First-principles data

Ba₂Pd₃In₆ in P6̄2m | DFT (r2SCAN) | formation energy relative to the convex hull 63 meV/atom | cohesive energy 3.38 eV atom⁻¹ | total DOS at the Fermi energy 0.45 per eV per atom | bare Sommerfeld coefficient 11.6 mJ/(mol K²) | volumetric mass density 7.39 g/cc
V₃W₂ in C2/m | DFT (r2SCAN) | formation energy relative to the convex hull 5 meV/atom | cohesive energy 6.05 eV atom⁻¹ | total DOS at the Fermi energy 1.06 per eV per atom | bare Sommerfeld coefficient 12.45 mJ/(mol K²) | volumetric mass density 12.1 g/cc | formation energy with SOC -0.055 eV atom⁻¹
Fe₄CoSb₄ in I4/m | PBEsol+DMFT | electronic heat capacity coefficient 85.239 mJ/(mol K²)
Mg₂HgGe in Fm3̄m | DFT (r2SCAN) | minimum optical phonon frequency ω_min at the Γ point (imaginary modes negative) 70.82 cm⁻¹ | average linear thermal expansion coefficient at 300 K 21.70 ppm/K | macroscopic Grüneisen parameter at 300 K 1.940 | heat capacity Cp at 300 K 99.76 J/(mol K) | S(298.15 K) 171.36 J/(mol K)
Y₈FeIn₃ in P6₃mc | DFT (r2SCAN) | formation energy relative to the convex hull 4 meV/atom | cohesive energy 4.10 eV atom⁻¹ | total DOS at the Fermi energy 0.32 per eV per atom | bare Sommerfeld coefficient 9.1 mJ/(mol K²) | volumetric mass density 5.54 g/cc
BaNiPuS₃ in Cmcm | DFT (r2SCAN) | formation energy relative to the convex hull 0.0 meV/atom | cohesive energy 4.96 eV atom⁻¹ | total DOS at the Fermi energy 0.45 per eV per atom | bare Sommerfeld coefficient 6.36 mJ/(mol K²) | volumetric mass density 6.49 g/cc | formation energy with SOC -1.823 eV atom⁻¹
ZrTi₂NiIr₂Al₃ in Amm2 | DFT (r2SCAN) | formation energy relative to the convex hull 52 meV/atom | cohesive energy 5.82 eV atom⁻¹ | total DOS at the Fermi energy 0.18 per eV per atom | bare Sommerfeld coefficient 3.87 mJ/(mol K²) | volumetric mass density 8.51 g/cc | formation energy with SOC -0.844 eV atom⁻¹
InBiTe2 in R3m | DFT (PBEsol) | minimum optical phonon frequency ω_min at the Γ point (imaginary modes negative) 48.83 cm⁻¹ | average linear thermal expansion coefficient at 300 K 18.62 ppm/K | α⊥c(300 K) 16.00 ppm/K | linear thermal expansion coefficient parallel to the c axis at 300 K 23.84 ppm/K | macroscopic Grüneisen parameter at 300 K 1.467 | heat capacity Cp at 300 K 101.08 J/(mol K)
uranium tetraboride (UB₄) in P4/mbm | DFT (r2SCAN) | formation energy relative to the convex hull 0.0 meV/atom | cohesive energy 6.61 eV atom⁻¹ | total DOS at the Fermi energy 0.11 per eV per atom | bare Sommerfeld coefficient 1.35 mJ/(mol K²) | volumetric mass density 9.25 g/cc | formation energy with SOC -0.569 eV atom⁻¹ [lab value: cohesive energy 6.36 eV per atom (tetragonal, atomization energy from thermochemical data at 298 K), Sommerfeld coefficient 24.9 mJ/(mol K²), density 9.38 g/cm³ (ThB4 type, theoretical (X-ray) density), formation enthalpy -245.7 kJ/mol (298 K)]
glassy (ZnO)₀.₇(SnO₂)₀.₃ | r2SCAN+rVV10 (remark: a learned potential made the glass) | lattice vibrational entropy at 300 K 2.66 k_B per atom | zero point energy EZP 61.5 meV/atom
VSeCl in C2/m | PBEsol+DMFT | electronic heat capacity coefficient 17.268 mJ/(mol K²)
La₂AuIn₃ in Pmm2 | DFT (r2SCAN) | formation energy relative to the convex hull 25 meV/atom | cohesive energy 3.82 eV atom⁻¹ | total DOS at the Fermi energy 0.63 per eV per atom | bare Sommerfeld coefficient 8.94 mJ/(mol K²) | volumetric mass density 8.30 g/cc | formation energy with SOC -0.754 eV atom⁻¹